Calculated properties

- rock-salt CsI: PBEsol directionally averaged linear coefficient of thermal expansion (CTE) at 300 K 39.99 10⁻⁶/K, average Grüneisen parameter at 300 K 1.629, Cp(300 K) 52.56 J/(mol K), S(298.15 K) 126.18 J/(mol K); vs measured: CsI (CsCl type, Pm-3m): Grüneisen parameter = 2.01 (270 K, thermal expansion); CsI (Pm-3m): heat capacity = 51.87 J/(mol K) (298 K), standard entropy = 127 J/(mol K) (298 K); CsI (cubic, Pm-3m): linear thermal expansion coefficient = 50 10⁻⁶/K (single crystal)
- ErMgGa3 [Imma]: a learned potential, quasi-harmonic to first order, at constant pressure, on a structure that the potential relaxed and DFT didn't constant-pressure heat capacity at 300 K from a machine-learning potential 122.5 J/(mol K)
- InBP2 [P3m1]: PBEsol S(298.15 K) 94.24 J/(mol K)
- ZnCdC2O6 [R-3]: PBEsol average high-frequency dielectric constant 3.448, directionally averaged linear coefficient of thermal expansion (CTE) at 300 K 9.661 10⁻⁶/K, average Grüneisen parameter at 300 K 1.247, Cp(300 K) 162.0 J/(mol K), S(298.15 K) 178.4 J/(mol K), mean long-wavelength refractive index 1.857
- SrCu4Sn2 [I4/mcm], element: Sn: PET-MAD, harmonic, at constant volume, on a structure that the potential relaxed and DFT didn't harmonic heat capacity at 298 K by a learned potential 168.7 J/(mol K)
- fcc Li: PBEsol directionally averaged linear coefficient of thermal expansion (CTE) at 300 K 35.27 10⁻⁶/K, average Grüneisen parameter at 300 K 0.780, Cp(300 K) 23.44 J/(mol K), S(298.15 K) 26.48 J/(mol K); vs measured: Li (Im-3m): linear thermal expansion coefficient = 46 10⁻⁶/K (298 K, CRC Handbook value), Grüneisen parameter = 0.81, standard entropy = 29.12 J/(mol K) (298.15 K); Li (phase not stated): heat capacity = 24.8 J/(mol K) (298.15 K, 99.95% Li, previously cooled to 85 K, repeat run)
- Ta4NiBeH3 [C2], element: H: a learned potential, harmonic, at constant volume, on a structure that the potential relaxed and DFT didn't harmonic heat capacity at 298 K by a learned potential 142.2 J/(mol K)
- Be2ScF7 [Pa-3], temperature: 300: self-consistent phonons (a learned potential corrected by r2SCAN, on DFT's structure as the potential relaxed it when warm) SCPH vibrational entropy S_vib at 300 K (r2SCAN-corrected potential) 207 J/(mol K), lowest temperature of dynamical stability from SCPH with an r2SCAN-corrected MLIP 320 K, lattice anharmonicity σ at 300 K (SCPH with an r²SCAN-corrected force field, zero-point effects omitted) 0.27
- rock-salt BaS [Fm-3m], at 1.5 GPa: PBEsol average high-frequency dielectric constant 5.088, directionally averaged linear coefficient of thermal expansion (CTE) at 300 K 10.67 10⁻⁶/K, average Grüneisen parameter at 300 K 1.321, Cp(300 K) 48.52 J/(mol K), S(298.15 K) 77.04 J/(mol K), mean long-wavelength refractive index 2.256; vs measured: BaS (Fm-3m) at ambient pressure: heat capacity = 49.4 J/(mol K) (298.15 K, evaluated compilation), refractive index = 2.155 (at 589 nm); BaS (cubic, Fm-3m) at ambient pressure: linear thermal expansion coefficient = 12 10⁻⁶/K (298 to 1273 K), standard entropy = 78 J/(mol K); BaS (rock-salt, Fm-3m) at ambient pressure: electronic permittivity = 4.64
- EuNbN2 [R-3m]: PBEsol, quasi-harmonic to first order, at constant pressure Cp at 300 K (PBEsol) 84.4 J/(mol K)
- CaPtAs [P63/mmc]: PBEsol, quasi-harmonic to first order, at constant pressure Cp at 300 K (PBEsol) 74.1 J/(mol K)
- HP-LaPtSn: a learned potential, harmonic, at constant volume, on a structure that the potential relaxed and DFT didn't harmonic heat capacity at 298 K by a learned potential 72.9 J/(mol K)